crystal, symmetry, case, method, remark, result, lab value
MgPd4Sn2, R-3m, -, DFT (r2SCAN), -, interband ε2 (0.5 eV) 80; interband ε2 (0.75 eV) 22; interband ε2 (1 eV) 9.3; interband ε2 (1.25 eV) 4.8; interband ε2 (1.5 eV) 3.2; interband ε2 (2 eV) 4.1, -
NiVTe, "P-3m1, No. 164", -, DFT (r2SCAN), -, mean spins with what they induce (V) 1.46 μB, -
CsTlGeSe2S, "P-1, No. 2", -, r2SCAN+rVV10, -, volume 32 Å³ per atom, -
Mg2VCl6, "C2/m, No. 12", -, r2SCAN+U+rVV10, -, energy above hull 0.0 meV/atom; density 2.62 g/cm³, -
"amorphous Hf–Al–La–O (28.8 at.% Hf, 3.4 at.% Al, 2.1 at.% La and 65.8 at.% O)", -, -, r2SCAN+rVV10, a learned potential made the glass, density 8.903 g/cm³; Young's modulus 145.514 GPa; mean coordination of the cations 6.353; mean bond length 2.118 Å; formation energy -3.696 eV/atom, -
terbium iron borate (TbFe3(BO3)4), "P3_121, No. 152", -, r2SCAN+U, 4f levels left out, energy above hull 18 meV/atom; density 4.69 g/cm³; net moment without 4f moments 0.00 μB per formula unit, -
Cd2RuF8, "C2/m, No. 12", -, DFT (r2SCAN), -, electron mass (along b) 31 m_e, -
ZrV3, Fm-3m, -, r2SCAN+SOC, -, volume 15 Å³ per atom, -
K4BaNb5O15, C2/m, -, DFT (r2SCAN), -, bulk modulus 193 GPa, -
LaPdGeSi, "Cmcm, No. 63", -, DFT (r2SCAN), -, resistivity times mean free path along worst axis 28.2 ×10⁻¹⁶ Ω m², -
M'-lutetium tantalate, "P2/c, No. 13", Lu-on-Ta antisite, hybrid DFT (HSE06), -, transition level above valence band (0/-1) 1.18 eV; transition level below conduction band (0/-1) 4.57 eV; transition level above valence band (-1/-2) 1.46 eV; transition level below conduction band (-1/-2) 4.29 eV, -
CsTbCdSe3, "Cmcm, No. 63", -, DFT (PBEsol), -, volume 31 Å³ per atom, "volume = 31.23 Å³/atom (153 K, diffraction)"
MgZnS2, "P-4m2, No. 115", Zn-on-S antisite, r2SCAN with HSE06 band edges, further charges may be stable, zero phonon line (hole capture at charge +1) 2.07 eV; relaxation energy (hole capture at charge +1) 0.85 eV; mean phonon energy (hole capture at charge +1) 24 meV; classical barrier to nonradiative capture (hole capture at charge +1) 0.44 eV; emission peak if radiative (hole capture at charge +1) 1.22 eV; emission width at 300 K (hole capture at charge +1) 0.51 eV, -
SiGe (Ge fraction 0.125)–SiSn (Sn fraction 0.125) heterointerface on a (001) Ge substrate, -, -, HSE06+SOC, -, computed first layer's gap 0.494 eV, -
BaRh2P2, "C2/c, No. 15", -, DFT (r2SCAN), -, plasma frequency 2.34 eV; rms Fermi velocity 3.55 ×10⁵ m/s; resistivity times mean free path 34.2 ×10⁻¹⁶ Ω m²; lowest plasma frequency 1.95 eV; highest plasma frequency 2.75 eV; resistivity times mean free path along best axis 25.4 ×10⁻¹⁶ Ω m², -
Rh4IrPt7, "P-3m1, No. 164", -, DFT (r2SCAN), -, reflectance (450 nm) 76 %; reflectance (550 nm) 80 %; reflectance (633 nm) 80 %; reflectance (650 nm) 81 %, -
Ba4In5Bi6, Cmc21, -, r2SCAN+rVV10, -, "band centre from the Fermi level (filled shells, Bi 6s) -10.98 eV; electrons per atom (filled shells, Bi 6p) 3.8; band centre from the Fermi level (filled shells, Bi 6p) -2.51 eV", -
BiGaO3, "R3c, No. 161", -, r2SCANh, -, magnetic moment 0.0 μB per atom, -
AuIrS2, P63/mmc, at 600 K, DFT (r2SCAN), -, frequency below which heat is carried in 100 nm grains (50%) 86 cm-1; frequency below which heat is carried in 100 nm grains (90%) 156 cm-1, -
C4H6FN3Zn, I-42d, -, r2SCAN+rVV10, -, electron mass (in the ab plane) 2.3 m_e; electron mass (along c) 5.6 m_e, -
Ni4Cu5, I4/mmm, "(110) surface, 10.5 Å film", PBEsol+DMFT, -, computed band gap 0.0 eV, -
Ta3Mn2Rh, "P4/mmm, No. 123", -, DFT (r2SCAN), -, interband ε2 (3 eV) 25; interband ε2 (5 eV) 15, -
CuAu2GeSe4, "I-4, No. 82", -, DFT (r2SCAN), -, states at the Fermi level 0.62 per eV per atom, -
BaGe7P12, "R-3, No. 148", temperature: 600 K, DFT (r2SCAN), -, frequency below which heat is carried in 100 nm grains (50%) 64 cm-1; frequency below which heat is carried in 100 nm grains (90%) 150 cm-1, -